Computed values

Within r²SCAN + SOC, hole carriers in K3Y(BO3)2 (space group Pnnm, orthorhombic) is found to have a S (900 K, doping 1e+18 cm⁻³) of 746 μV K⁻¹, a S (900 K, doping 1e+19 cm⁻³) of 548 μV K⁻¹, a S (900 K, doping 1e+20 cm⁻³) of 350 μV K⁻¹ and a S (900 K, doping 1e+21 cm⁻³) of 158 μV K⁻¹.
Within r²SCAN+rVV10, the (12-30) surface of K2Hf3Pd9As3P4 (space group P-6) is found to have a surface energy σ of 1.17 J m-2.
Hf3Rh4Zn (space group R-3m, rhombohedral) was studied in r²SCAN, where its average Bader charge of Hf equals 1.71 e, its average Bader charge of Rh equals -1.33 e and its average Bader charge of Zn equals 0.19 e.
the (11-20) O3-NaTiS2 surface (6.9 Å thick) was studied in HSE06 (remark: doubtful), where its E_vac − E_CBM equals 3.65 eV.
L21 Ni2MnIn was studied in MS2, where its cell volume per atom equals 13.5 Å3/atom. When it is measured, the volume is 14.01 Å³/atom (diffraction).
Ni2VSb (space group P63/mmc, hexagonal) was studied in r²SCAN, where its total magnetic moment per atom equals 0.00 μB per atom.
IrFe8 (space group I4/mmm, tetragonal) was studied in LDA, where its density of states N(E) averaged over approximately E_F ± 0.2 eV equals 1.568 states/eV per atom and its maximum atom-resolved spin moment equals 0.005 μ_B.
Within r²SCAN, Lu2(CN2)3 (space group R32, rhombohedral) is found to have a m* of holes parallel to the (001) plane of 2.9 m₀ and an effective hole mass along the crystallographic c axis of 0.51 m₀.
Ni2AgAl3 (space group P4/mmm, tetragonal) was studied in r²SCAN, where its shear elastic modulus equals 60.6 GPa, its E-modulus equals 159 GPa, its Poisson ratio (ν) equals 0.31, its theoretical density equals 6.42 g/cm3, its bulk modulus B equals 142 GPa and its A^U equals 2.0.
Within r²SCANh, TaCl5 (space group C2/m) is found to have a calculated direct band gap of 3.89 eV.
the (0001) PtCuSn2 surface (space group P-3m1, trigonal) (Cu termination above Sn) was studied in r²SCAN, where its electron work function equals 4.35 eV.
EuB2Se4 (space group I422) was studied in HSE06, where its calculated direct band gap equals 1.89 eV.
Within r²SCAN, Mg3TeSe2 (space group C2/c, monoclinic) is found to have a bulk modulus B of 59 GPa.
Within r²SCAN, Sr2YTaO6 (space group P21/c, monoclinic) is found to have a root-mean-square displacement of Sr along one axis at 298 K of 0.087 angstrom, a root-mean-square displacement of Y along one axis at 298 K of 0.062 angstrom, a root-mean-square displacement of Ta along one axis at 298 K of 0.056 angstrom and a root-mean-square displacement of O along one axis at 298 K of 0.091 angstrom.
Within r²SCAN, L21 GdPd2In is found to have an Im ε_inter at ħω = 0.5 eV of 88, an Im ε_inter at ħω = 0.75 eV of 52, an Im ε_inter at ħω = 1 eV of 23, an Im ε_inter at ħω = 1.25 eV of 10, an Im ε_inter at ħω = 1.5 eV of 5.6 and an Im ε_inter at ħω = 2 eV of 4.3.
RbAlP2O7 (space group P-1) was studied in r²SCAN, where its energy above hull (E_hull) equals 0.0 meV per atom, its cohesive energy per atom equals 5.53 eV/atom and its theoretical density equals 3.38 g/cm3.
Within r²SCAN, BaPdZn (space group P-6m2, hexagonal) is found to have a CIELAB lightness L* of 79, a CIELAB a* (+ red, − green) of -2, a CIELAB yellow-blue coordinate b* of 9 and a CIE 1976 a,b chroma of 9.
Within r²SCAN, MgZrNi2Sb2 (space group I-42d, tetragonal) is found to have a principal component of the electric field gradient at the magnesium site of -0.018 ×10²¹ V/m², a η_Q(Mg) of 0.00, an unsigned quadrupole coupling constant (QCC) of Mg of 0.088 MHz, a frequency of the uppermost Mg NQR line of 0.026 MHz, a principal component of the electric field gradient at the zirconium site of 0.187 ×10²¹ V/m² and a η_Q(Zr) of 0.00.
AgCu2VSe4 (space group P-42m, tetragonal) (for T = 600 K) was studied in r²SCAN, where its third-order anharmonic force in classically sampled thermal configurations as a percent of the harmonic force equals 29, its percentage share of four-phonon interactions in the scattering of heat-conducting phonons equals 30 and its percentage of κ_lat carried by phonon coherences equals 6.
ZnNi2ZrO5 (space group Pc, monoclinic) was studied in r²SCAN+U, where its max. atomic moment equals 1.67 μ_B, its magnetization equals 0.00 T and its FM stabilisation energy against the most favourable competing order equals -74 meV per magnetic atom.
Ba2LaInS5 (space group Cmc21, orthorhombic) (for T = 300 K) was studied in r²SCAN+rVV10, where its phonon thermal conductivity equals 1.4 W/mK, its lattice thermal conductivity κ_l in the absence of isotopic disorder equals 1.4 W/mK, its lattice thermal conductivity κ_L for 100 nm grains equals 1.1 W/mK, its thermal diffusivity α (lattice only) equals 0.96 mm²/s, its ρc_v equals 1.41 MJ/(m³ K) and its heat-capacity-weighted anharmonic phonon linewidth as a percentage of frequency equals 2.9.
Within r²SCAN+U, BiUTiO6 (space group P-31c, trigonal) is found to have a principal component of the electric field gradient at the bismuth site of -4.22 ×10²¹ V/m², a η_Q(Bi) of 0.00, an unsigned quadrupole coupling constant (QCC) of Bi of 43.1 MHz, a frequency of the uppermost Bi NQR line of 7.18 MHz, a principal component of the electric field gradient at the titanium site of 1.46 ×10²¹ V/m² and a η_Q(Ti) of 0.00.
VSi2 on Si(001), with segregated Sr was studied in r²SCAN with HSE06 band edges (remark: this method failed its lab check), where its Schottky barrier Φ_n equals 0.39 eV and its Schottky barrier Φ_p equals 0.73 eV.
Pr2MgNi2 (space group P4/mbm, tetragonal) was studied in r²SCAN, where its dν/dP of the highest-wavenumber mode equals 3.5 cm-1/GPa, its mode Grüneisen parameter γ of the highest optical phonon equals 0.99, its minimum phonon Gruneisen parameter with a low-frequency cutoff of 50 cm-1 equals 0.4 and its bulk modulus B equals 62 GPa.